phonons alone in PBEsol, at 300 K gives GaVOs2 (Fm-3m) an electron MFP at 300 K of 8.7 nm. r2SCAN meta-GGA gives rocksalt GdN a maximum on-site magnetic moment of 6.93 Bohr magnetons, a volume magnetization μ_0M of 2.65 T, an absolute spin polarisation at the Fermi level of 100 % and a FM stabilisation energy against the most favourable competing order of 7 meV per magnetic atom. When it is measured, the saturation moment per atom is 3.3 μB (0 K). When GdN (Fm-3m) is measured, the ordered moment is 7 μB (film, 79.4 nm, for Gd, SQUID saturation magnetisation). PW91 gives LaB6 (Pm-3m) (at 2.5 GPa) a near-Fermi-level density of states (DOS, window half-width ≈ 0.2 eV) of 0.129 states/eV per atom. HSE06@PBE predicts that a (010)-oriented α-LiBO2 surface (10.9 Å film) has a calculated E_gap of 6.94 eV. In the lab, bulk LiBO2 (P21/c) shows an optical gap of 7.56 eV (vacuum-UV transmission cutoff). r2SCAN meta-GGA gives PbRbF3 (R3c) a theoretical density of 5.66 g cm⁻³, a decomposition energy ΔE_d (compound minus competing phases) of 15 meV atom⁻¹ and an E_coh of 3.93 eV/atom. DFT (PBEsol) gives rock-salt SrO (Fm-3m) a calculated E_g (direct) of 3.236 eV. In the lab, SrO (Fm-3m) shows a smallest direct gap of 5.79 eV (NaCl structure, 2 K, at X). vdW-DF-cx gives β-SnS (Cmcm) a theoretical density of 5.36 g cm⁻³ and a decomposition energy ΔE_d (compound minus competing phases) of 9 meV atom⁻¹. Experiment gives SnS (Pnma) a density of 5.08 g/cm³ (288 to 298 K). HSEsol predicts that Tl4CdF6 (I4/mmm) has a volume of 19.8 Å³/atom.